monoclinic NaGeNbO5 (#14) | DFT-r2SCAN | second-order elastic constant C11: 88.6 GPa | second-order elastic constant C12: 54.6 GPa | second-order elastic constant C13: 50.5 GPa | second-order elastic constant C22: 201 GPa | second-order elastic constant C23: 67.0 GPa | second-order elastic constant C33: 159 GPa
zinc-blende CdTe (F-43m) | HSE06, corrected for spin-orbit coupling | formation energy per atom: -0.6 eV atom⁻¹; vs experiment: formation enthalpy -93 kJ/mol (298 K, thermochemical tables)
TaNbRu2Co2Al2 (P-4m2), 1 + 1 superlattice | optB88-vdW (remark: doubtful: it includes the strain energy of another functional's geometry) | formation energy per atom: -0.5 eV atom⁻¹
half-Heusler ZrCoBi, oxygen atom occupying a bismuth lattice site, growth conditions most conducive to defect formation | r2SCAN with HSE06 band edges | formation energy (E_F = E_g/2): 5.71 eV